First-principles data

[HSE06@PBE] zinc-blende AlP in F-43m, uniaxially strained by +2.4% along [001]: calculated direct band gap = 4.019 eV; vs experiment: unstrained AlP (zincblende, F-43m): smallest direct gap 3.63 eV (4 K, optical)
[LDA] Te2 W1, 2D slab, bilayer, 180° twist, Te on top of W: calculated direct band gap = 1.050 eV
[GW (G0W0@LDA)] rock-salt SrS in Fm-3m, at 8 GPa: calculated direct band gap = 4.199 eV; vs experiment: SrS (NaCl type, Fm-3m) at ambient pressure: smallest direct gap 4.83 eV (single crystal, 2 K, direct gap at X point)
[PBEsol] Cu3 Se4 Ta1 in P-43m, fixed Cu3VSe4 cell: calculated direct band gap = 1.871 eV
[HSE06] zinc-blende CdTe in F-43m, biaxially strained by -1.5% in the (110) plane: calculated direct band gap = 1.309 eV; vs experiment: unstrained CdTe (F-43m): band gap 1.5 eV (bulk)
[PBE0@PBE] rutile HfO2 in P42/mnm: calculated direct band gap = 6.444 eV; vs experiment: HfO2 (phase not stated): smallest direct gap 5.9 eV
[r²SCAN+D3(BJ)] Ga1 In1 Se2 in Cm: calculated direct band gap = 1.732 eV
[GLLB-SC] antifluorite Li2Te, uniaxially strained by +1.2% along [111]: calculated direct band gap = 5.160 eV
[RPBE+D3] zinc-blende GaP in F-43m: calculated direct band gap = 1.682 eV; vs experiment: smallest direct gap 2.76 eV (300 K)
[HSE06] Hg1 S2 Zn1 in P3m1: calculated direct band gap = 1.516 eV
[PBE0] rock-salt BaS, external pressure of 4 GPa: calculated direct band gap = 3.827 eV; vs experiment: BaS (NaCl type, Fm-3m) at ambient pressure: smallest direct gap 3.94 eV (single crystal, 2 K, direct gap at X point)
[HSE06@PBE] Al2 As1 In1 Sb2 in I-4m2, (100) facet, t_film = 8.6 Å: calculated direct band gap = 1.322 eV
[HSE06] wurtzite AlN in P63mc, external pressure of 8 GPa: calculated direct band gap = 5.904 eV; vs experiment: AlN (wurtzite, P63mc) at ambient pressure: band gap 6.2 eV (298 K)
[PBEsol] Hf1 Pt1 Si1 in F-43m, biaxially strained by -0.75% in the (111) plane: calculated direct band gap = 2.092 eV
[HSE06] Al1 O3 Y1 in P3m1: calculated direct band gap = 4.630 eV
[PBE] cubic SrF2, external pressure of 12 GPa: calculated direct band gap = 7.590 eV
[TPSS] MnTiO3 in R3c, at 8 GPa: calculated direct band gap = 1.404 eV
[r2SCAN] Pb3 Se2 Te1 in P-3m1, +1.5% (0001) biaxial strain, out-of-plane dimension fixed: calculated direct band gap = 0.886 eV
[PBE0] S1 Se1 W1 in P-6m2, biaxially strained by -3% in the (0001) plane: calculated direct band gap = 2.760 eV; vs experiment: S1 Se1 W1 (alloy, P63/mmc): optical gap 1.77 eV (1 layer, micro-photoluminescence peak)
[PBE] C1 Ge1 in R-3m: calculated direct band gap = 1.760 eV
[SCAN] Cs2GeCl6 in Fm-3m: calculated direct band gap = 2.548 eV
[PBEsol] C3 Si2 Ti1 in I-4m2, biaxially strained by +3% in the (001) plane: calculated direct band gap = 0.774 eV
[r²SCANh] Ge1 Mg1 N2 in I-42d: calculated direct band gap = 3.849 eV; vs experiment: Ge1 Mg1 N2 (Pna21): band gap 4.28 eV (film, optical transmittance)
[HSE06@PBE] Cd1 O3 Zr1 in R3c, uniaxially strained by +1.5% along [1-100]: calculated direct band gap = 4.109 eV